Simulation summary

With r²SCAN, we obtain for the (101) surface of La2O2Te (I4/mmm) (ending in La over O) an occupied surface-state energy relative to the VBM of 0.14 eV, an E_CBM − ESS (lowest unoccupied surface state) of 0.30 eV and a mean in-plane tensile surface stress of 0.4 N/m. Calculations on R-3c MgCO3(10-14) on C2/m ZnV2O6(10-1) with r²SCAN+rVV10 with HSE06 band edges yield a barrier height for holes going from MgCO₃ to ZnV₂O₆ of -0.21 eV and a barrier height for electrons going from ZnV₂O₆ to MgCO₃ of 3.35 eV. With r²SCAN+rVV10, we obtain for Ni₂LaAlAs₂ (#164) a N(E) within ~0.2 eV of EF of 0.108 states/eV per atom. With r²SCAN, we obtain for the neutral point defect V_Sc in ordered Sc₀.₈Al₀.₂N (#87) (30 atoms/cell) (remark: doubtful: the moment doesn't fit the electron count, so bands are partly filled on this k-mesh) a theoretical width of the largest electronic gap close to EF of 0.960 eV and a theoretical HOMO-LUMO energy gap ΔEHL of 0.000 eV. Calculations on PrCsGeI₆ (#149) with r²SCAN+rVV10 shifted to the HSE06 gap (remark: 4f levels left out) yield a direct absorption onset at α = 1 μm⁻¹ of 3.48 eV, a theoretical optical absorption onset relative to Eg of 0.01 eV, a direct absorption onset at α = 10 μm⁻¹ of 3.55 eV, a direct optical absorption coefficient α at λ = 589 nm of 0.00 per μm and a theoretical maximum power conversion efficiency of a 0.5 μm thick solar cell from direct absorption of 1.3 %. With GGA-PBEsol, we obtain for ordered CsNa₀.₅Li₀.₅Te₀.₂₅Se₀.₇₅ (#42) (at 3 GPa) a mean atomic volume of 28.5 Å3/atom. With r²SCAN+rVV10, we obtain for CdK₂Br₃Cl (#71) a ⟨V_Bader⟩(K) of 23.7 Å3, a ⟨V_Bader⟩(Cd) of 15.7 Å3, a ⟨V_Bader⟩(Br) of 43.0 Å3 and a ⟨V_Bader⟩(Cl) of 30.7 Å3. With r²SCAN + SOC, we obtain for MnH2Se2O8 (P21/c) a magnetocrystalline anisotropy K of 0.0066 MJ/m³ and a MAE of 0.0069 meV per magnetic atom. With r²SCAN+rVV10, we obtain for the (100) surface of Al2TeS2 (I41md) (ending in Al over S and Al2Te2S2) an occupied surface-state energy relative to the VBM of 0.15 eV, an E_CBM − ESS (lowest unoccupied surface state) of 1.21 eV and a mean in-plane tensile surface stress of -0.2 N/m. Calculations on BiCoLa₃ (#65) with r²SCAN+rVV10 yield an EFG Vzz (Co) of 8.06 ×10²¹ V/m², an asymmetry parameter of the electric field gradient at Co of 0.29, a magnitude of the Co quadrupole coupling constant of 81.8 MHz, a position of the highest-frequency peak in the cobalt NQR spectrum of 17.4 MHz, an EFG Vzz (Bi) of 10.3 ×10²¹ V/m² and an asymmetry parameter of the electric field gradient at Bi of 0.52. With HSE, we obtain for Ba2SeH2 (I4/mmm) (+0.5% biaxial strain in the (100) plane) a lowest q = 0 optical phonon frequency ν_opt (minus sign if imaginary) of 69.90 cm-1. With HSE, we obtain for rhombohedral Al₄C₃ (#166) ((101̄0) biaxial strain, ε∥ = -3%, ε⊥ = 0) a theoretical direct band gap of 2.797 eV. With r²SCAN, we obtain for Pd₃Te (#225) a closest Pd–Pd contact distance of 2.80 angstrom and a NN Pd–Te separation of 2.80 angstrom. Calculations on AuTi₅ (#12) with HSE yield a N(E) within ~0.2 eV of EF of 1.034 states/eV per atom. Calculations on the neutral point defect V_Ga in Ga₂Pt₉Y (#123) (pure-element reservoirs, 24-atom supercell) with GGA-PBEsol yield a defect formation enthalpy ΔHf of 2.92 eV. With r²SCAN, we obtain for InCu₂RhSc₄ (#166) a Sc 3d partial density of states at the Fermi level per eV per Sc atom of 0.75, a Rh 4d partial density of states at the Fermi level per eV per Rh atom of 0.17, a Cu 3d partial density of states at the Fermi level per eV per Cu atom of 0.11, an In 5s partial density of states at the Fermi level per eV per In atom of 0.014 and an In 5p partial density of states at the Fermi level per eV per In atom of 0.29. With r²SCAN, we obtain for NaInW2O8 (P2/c) (at 600 K) a median phonon group velocity (heat-carrying modes, minimum-κ direction) of 1.2 km s⁻¹ and a median heat-carrier lifetime in the least thermally conductive direction of 4.6 ps. With r²SCAN, we obtain for AuMg₃Ba₄ (#123) an average Bader charge of Ba of 0.98 e, an average Bader charge of Mg of -0.83 e and an average Bader charge of Au of -1.41 e. Calculations on Ga₃La₅Ca (#193) with r²SCAN yield a spectral width of the hyperbolic regime of 0.00 eV and a mean imaginary part of the interband dielectric function from 800 to 2500 nm of 40. Calculations on VBa₂O₄ (#14) with r²SCAN+U yield an electron mass parallel to the b-axis of 3.8 m₀ and an electron effective mass along [100] of 30 m₀. With r²SCAN, we obtain for TaCaNO₂ (#74) a ΔEf of -2.61 eV per atom. With r²SCAN, we obtain for K₂CO₃ (#194) a mean atomic volume of 16.2 Å3/atom. In experiments on K2CO3 (P21/c), the volume is 15.66 Å³/atom (diffraction). With r²SCAN+U, we obtain for PbMn(SO4)2 (P43212) a convex hull distance ΔE_hull of 0.0 meV per atom, a crystal density of 4.76 g/cc and a formation energy per atom including spin-orbit coupling of -1.738 eV per atom. Calculations on Ga₅CoLa (#123) with MACE-MPA-0 (machine-learned potential) yield a lowest q = 0 optical phonon frequency ν_opt (minus sign if imaginary) of 31.70 cm-1.